Calculated properties

With GFN1-xTB (tight binding), we obtain for WSi5C6 in No. 156 a softest optical mode frequency at q = 0 (negative if unstable) of 67.08 cm⁻¹. With HSE06 with r2SCAN's spin-orbit shift, we obtain for a bilayer with MoSeS on top of MoSSe a calculated Eg(bottom layer) of 1.938 eV and a calculated Eg(top layer) of 1.938 eV. With r2SCAN with spin–orbit coupling, we obtain for n-type carriers in Mg2AuGaSe4 (magnesium gold gallium selenide) in No. 121 a S (300 K, doping 1e+18 cm⁻³) of -253 uV/K, a S (300 K, doping 1e+19 cm⁻³) of -94 uV/K and a S (300 K, doping 1e+20 cm⁻³) of -25 uV/K. Calculations on LaTiOx glass (La:Ti = 93:7) with DFT-r2SCAN (remark: a learned potential made the glass) yield a dielectric constant κ (static) of 24.648. Calculations on tetragonal GeO2 (100) on hexagonal CdSe (10-10) with r2SCAN+rVV10 yield a work per unit area to separate the interface into two free surfaces of 0.32 J m⁻², a minimum interfacial distance of 3.04 Å and an interfacial dipole of 0.50 eV. Measurements on ZrAs (P63/mmc) find a volume of 20.16 Å³/atom (diffraction). Calculations on zirconium monoarsenide in No. 225 with DFT-r2SCAN yield a V/N of 20.3 Å3/atom. Calculations on intermetallic NiGaAl in No. 62 with DFT-r2SCAN yield an absorption cross section per particle volume (C_abs/V) for a small sphere immersed in water, 400 to 700 nm of 18 μm²/μm³ and an absorption cross section per particle volume (C_abs/V) for a small sphere immersed in water, 700 to 1350 nm of 6.2 μm²/μm³. With DFT-r2SCAN, we obtain for intermetallic La3CoCu2 in No. 62 a formation energy per atom of -0.05 eV atom⁻¹.